{"compound": "Ca2Ni2Ge (calcium nickel germanide)", "space_group": "C2/c", "method": "r2SCAN", "number of 3d electrons per nickel atom in filled states": 9.0, "occupied Ni 3d band center relative to the Fermi level [eV]": -1.72, "number of 4s electrons per germanium atom in filled states": 1.6, "occupied Ge 4s band center relative to the Fermi level [eV]": -8.92, "number of 4p electrons per germanium atom in filled states": 3.7, "occupied Ge 4p band center relative to the Fermi level [eV]": -3.03}
{"compound": "C7H9Cl4Hg2NO", "space_group": "P-1", "system": "(010) facet, outermost layer Hg, subsurface Cl", "method": "r2SCAN+rVV10", "directionally averaged tensile surface stress [N/m]": 0.2}
{"compound": "intermetallic Ta4Rh5", "space_group": "I4/mmm", "system": "(100) facet, outermost layer Ta2Rh, subsurface 2 Rh and, on the other side, outermost layer 2 Rh, subsurface Ta", "method": "r2SCAN", "averaged surface energy E_surf [J/m^2]": 2.67, "mean surface stress (f_xx + f_yy)/2 (tension positive) [N/m]": 1.6}
{"compound": "KLiTiF6 (potassium lithium titanium fluoride)", "space_group": "P312", "method": "r2SCAN", "energy offset between the first and second valence bands [eV]": 0.00}
{"compound": "perovskite KCuF3", "space_group": "I4/mcm", "method": "r2SCAN+U", "maximum local spin magnetic moment μ_spin within a sphere [μ_B]": 0.79, "total energy of the lowest non-AM ordering minus that of the lowest AM ordering [meV per magnetic atom]": -7.3, "measured": "ordered moment = 0.49 μB (for Cu, neutron diffraction)"}
{"compound": "InGa3N3As", "space_group": "Cm", "method": "OFR2", "remark": "doubtful: it includes the strain energy of another functional's geometry", "ΔH_f [eV per atom]": -0.18}
{"compound": "intermetallic K2AgAu", "space_group": "Cmcm", "method": "r2SCAN+rVV10", "magnetic moment per atom [μB/atom]": 0.00}
{"compound": "Sc2S", "space_group": "I4/mmm", "method": "rMS-RPBEl", "atomic volume [Å3/atom]": 18.2}
{"compound": "intermetallic BaMg9In2", "space_group": "I41/amd", "method": "r2SCAN", "EFG V_zz (Ba) [×10²¹ V/m²]": -1.73, "EFG asymmetry parameter η at the Ba site": 0.00, "abs(C_Q) for Ba [MHz]": 9.88, "max. NQR freq. (Ba) [MHz]": 4.94, "EFG V_zz (In) [×10²¹ V/m²]": -5.08, "EFG asymmetry parameter η at the In site": 0.48}
{"compound": "intermetallic Sc2ZrRu", "space_group": "Imm2", "method": "r2SCAN", "stiffness matrix element C44 [GPa]": 53.8, "stiffness matrix element C55 [GPa]": 66.0, "stiffness matrix element C66 [GPa]": 44.6}
{"compound": "K2ZnP2O7", "space_group": "P42/mnm", "method": "r2SCAN", "high-frequency edge of the phonon DOS [cm⁻¹]": 1251, "average phonon frequency ⟨ω⟩ [cm⁻¹]": 438, "Debye temperature from the mean phonon frequency [K]": 840, "largest phonon band gap [cm⁻¹]": 180, "vibrational energy at 0 K [meV/atom]": 81.4, "specific heat capacity at constant volume c_V (T = 298 K) [J/g·K]": 0.657}
{"compound": "intermetallic TaVRe2", "space_group": "Fm-3m", "method": "r2SCAN, from the optical spectrum", "intraband plasma energy ħω_p [eV]": 3.79}